We ran DFT-LDA on CuAgAu2 (P4/mmm, #123) and found that its elastic shear modulus is 38 GPa and its Young modulus is 106 GPa.
When dipotassium oxalate (Pbam, #55) is calculated with r2SCAN meta-GGA, the elastic shear modulus is 11.7 GPa, the Young modulus is 31.7 GPa, the Poisson coefficient is 0.36, the density is 2.43 g/cc, the bulk modulus under hydrostatic loading is 35.4 GPa and the universal anisotropy is 10.
When TaNbCH (P3m1, #156) is calculated with r2SCAN meta-GGA, the elastic shear modulus is 123 GPa and the Young modulus is 316 GPa.
When lithium guanidinate (P21/c, #14) is calculated with r2SCAN+rVV10, the elastic shear modulus is 18.3 GPa, the Young modulus is 46.4 GPa, the Poisson coefficient is 0.27, the density is 1.54 g/cc, the bulk modulus under hydrostatic loading is 32.6 GPa and the universal anisotropy is 0.96.
We ran r2SCAN meta-GGA on MnP-type zirconium monotelluride (Pnma, #62) and found that its elastic shear modulus is 49.4 GPa, its Young modulus is 125 GPa, its Poisson coefficient is 0.27, its density is 7.33 g/cc, its bulk modulus under hydrostatic loading is 90.6 GPa and its universal anisotropy is 0.96.
Experiment gives WCoB (Pnma) a density of 13.69 g/cm³. When WCoB (Pnma, #62) is calculated with r2SCAN meta-GGA, the elastic shear modulus is 215 GPa, the Young modulus is 536 GPa, the Poisson coefficient is 0.25, the density is 13.9 g/cc, the bulk modulus under hydrostatic loading is 357 GPa and the universal anisotropy is 0.21.
When LaIr2Al2 (I4/mmm, #139) is calculated with r2SCAN meta-GGA, the elastic shear modulus is 60.2 GPa, the Young modulus is 155 GPa, the Poisson coefficient is 0.29, the density is 10 g/cc, the bulk modulus under hydrostatic loading is 119 GPa and the universal anisotropy is 0.19.
When YSc2N (R-3m, #166) is calculated with r2SCAN meta-GGA, the elastic shear modulus is 36.5 GPa, the Young modulus is 94.6 GPa, the Poisson coefficient is 0.30, the density is 4.03 g/cc, the bulk modulus under hydrostatic loading is 76.4 GPa and the universal anisotropy is 2.4.
In experiments on In2Se3 (beta' (monoclinic, layered), C2/m), the bulk modulus is 41.7 GPa (powder, synchrotron XRD in diamond anvil cell). In experiments on In2Se3 (phase not stated), the density is 5.67 g/cm³ (300 K). We ran r2SCAN+rVV10 on diindium triselenide (R-3c, #167) and found that its elastic shear modulus is 19.9 GPa, its Young modulus is 54.4 GPa, its Poisson coefficient is 0.37, its density is 6.08 g/cc, its bulk modulus under hydrostatic loading is 68.8 GPa and its universal anisotropy is 0.39.
In experiments on WO2 (P21/c), the density is 11.05 g/cm³. We ran r2SCAN+U on WO2 (Fm-3m) and found that its elastic shear modulus is 189 GPa, its Young modulus is 471 GPa, its Poisson coefficient is 0.24, its density is 11.8 g/cc, its bulk modulus under hydrostatic loading is 306 GPa and its universal anisotropy is 0.23.
When BaAu3In4 (P4/mmm) is calculated with r2SCAN meta-GGA, the elastic shear modulus is 23.4 GPa, the Young modulus is 62.8 GPa, the Poisson coefficient is 0.34, the density is 9.77 g/cc, the bulk modulus under hydrostatic loading is 65.2 GPa and the universal anisotropy is 0.23.
We ran r2SCAN+rVV10 on C9H11BO4 (P-1) and found that its elastic shear modulus is 7.8 GPa, its Young modulus is 20.1 GPa, its Poisson coefficient is 0.28, its density is 1.52 g/cc, its bulk modulus under hydrostatic loading is 13.9 GPa and its universal anisotropy is 4.1.